Calculated properties

crystal, space group, system, functional, cell volume per atom [Å^3/atom], observed
antiferroelectric lead zirconate, -, (001)-plane biaxial strain: +2%, PET-OMat-S (machine-learned potential), 15, "unstrained PbZrO3 (Pbam): volume 14.27 Å³/atom (100 K, diffraction)"
CrGe2, #123, -, r2SCAN, 16, -
alpha-silver gallium oxide, -, -, r²SCAN+D3(BJ), 12, "AgGaO2 (Pna21): volume 13.59 Å³/atom (293 K, diffraction)"
C8H8Cl2N4, #2, -, r²SCAN+rVV10, 10, "volume 10.74 Å³/atom (120 K, diffraction)"
BaIn2Ge2, #139, -, r2SCAN, 27, -
MgCdP4, F222, -, r2SCAN, 22, -
Cr2N (dichromium nitride), #141, -, r2SCAN, 11, Cr2N (P-31m): volume 9.97 Å³/atom (diffraction)
TlH2PO3Se, Cm, -, r2SCAN, 16, -